In the lab, unstrained ZnV2O6 (C2/m) shows a band gap of 2.09 eV (powder, diffuse reflectance). We ran HSE06 hybrid DFT on ZnV2O6 [C2] (under +3.6% shear between [010] and [001]) and found that its calculated band gap is 4.1 eV.

We ran r²SCAN+U on Ca2NiAtO6 [P21/c] and found that its magnitude of C_Q(Ni) is 0.628 MHz, its highest zero-field quadrupole resonance frequency of the Ni nuclei is 0.357 MHz, its V_zz at the At nucleus is 2.74 ×10²¹ V/m² and its quadrupole asymmetry parameter for astatine is 0.83.

We ran r²SCAN+rVV10 on YCuSnTe3 [Cmcm] and found that its theoretical density is 6.44 g/cm3.

When La2UPuN4 [P2/m] is calculated with r2SCAN meta-GGA, the shortest U–N distance is 2.28 Å, the shortest Pu–N distance is 2.48 Å and the shortest La–N distance is 2.62 Å.

When Rb3Pb2USe6 [C2/m] is calculated with r²SCAN+rVV10 shifted to the HSE06 gap, the refractive index extrapolated to infinite wavelength is 2.54, the electronic contribution to the dielectric constant is 6.43, the n(589 nm) is 2.92, the double refraction at long wavelengths is 0.274, the optical birefringence at 589 nm is 0.548 and the direct absorption onset at α = 1 μm⁻¹ is 2.12 eV.

When Sc6Cu5In [Cmmm] is calculated with r2SCAN meta-GGA, the real dielectric function ε_1(633 nm) is -0.58 and the Im(ε) at 633 nm is 9.5.

When V9Ti2Re [Cmmm] (+2% (010) biaxial strain) is calculated with r2SCAN meta-GGA, the lowest optical phonon frequency at Γ (imaginary shown as negative) is 130.7 1/cm.

We ran r2SCAN meta-GGA on Fe3Pt4Ag [P4/mmm] and found that its Fermi-level density of states is 0.61 per eV per atom.

When Sr2CuIn3 [Cm] is calculated with r2SCAN meta-GGA, the cell volume per atom is 27 Å^3/atom.

When Y5Pt3 [P63/mcm] is calculated with r2SCAN meta-GGA, the imaginary part of the interband dielectric function at 0.5 eV is 68, the imaginary part of the interband dielectric function at 0.75 eV is 55, the imaginary part of the interband dielectric function at 1 eV is 48, the imaginary part of the interband dielectric function at 1.25 eV is 29, the imaginary part of the interband dielectric function at 1.5 eV is 26 and the imaginary part of the interband dielectric function at 2 eV is 18.

When Fe3Co4Ni5 [P4/mmm] is calculated with EAM (force field), the polycrystalline shear modulus in the Voigt-Reuss-Hill approximation is 61.43 GPa, the VRH-averaged elastic modulus E is 163.4 GPa, the elastic tensor component C11 is 194.6 GPa, the elastic tensor component C12 is 143.8 GPa, the elastic tensor component C13 is 142.7 GPa and the elastic tensor component C33 is 194.7 GPa.

When a VNi3 contact on SiGe(110) is calculated with r²SCAN with HSE06 band edges (remark: this method failed its lab check), the n-type Schottky barrier height is 0.60 eV and the p-type Schottky barrier height is 0.44 eV.

We ran r²SCAN+rVV10 on 237Np Mössbauer spectroscopy of NpOCl3 [P42/mnm] and found that its isomer shift (IS) at the Np site relative to NpAl2 is -31 mm/s.

We ran r2SCAN meta-GGA on KBeP [Pnma] and found that its number of electrons in occupied 3p states per K atom is 6.0, its centroid of the occupied K 3p PDOS (E_VBM = 0) is -14.22 eV, its number of electrons in occupied 3p states per P atom is 4.1 and its centroid of the occupied P 3p PDOS (E_VBM = 0) is -1.78 eV.

We ran r2SCAN meta-GGA on CaNiCuGa [R3m] and found that its free-carrier plasma frequency is 5.93 eV, its rms Fermi velocity ⟨v_F²⟩^(1/2) is 7.31 ×10⁵ m/s, its ρλ is 10.8 ×10⁻¹⁶ Ω m², its lowest Drude plasma frequency is 3.31 eV, its maximum plasma frequency is 6.87 eV and its ρ_0λ along the best axis is 8.25 ×10⁻¹⁶ Ω m².

We ran r²SCAN+rVV10 with HSE06 band edges on the Ir(100) (Fm-3m)/Sb2Se3(100) (Pnma) interface (remark: this method failed a lab check: a barrier's change between two metals on one substrate) and found that its n-type Schottky barrier height is 1.06 eV and its p-type Schottky barrier height is 0.28 eV.